MgZnHg2S4 in Cm by hybrid DFT (HSE06) → calculated VBM–CBM gap 1.57 eV
KNbS3 in P21/m by r2SCAN+rVV10 → calculated VBM–CBM gap 0.69 eV
BiHg3SeS3Br in P213 by DD-r2SCANH with r2SCAN's spin-orbit coupling → calculated VBM–CBM gap 2.62 eV
cubic BaZrO3 in Pm-3m, at the r2SCAN geometry by HISS → calculated VBM–CBM gap 5.50 eV; vs measured: band gap 4.8 eV (cubic perovskite, powder, UV-visible spectroscopy)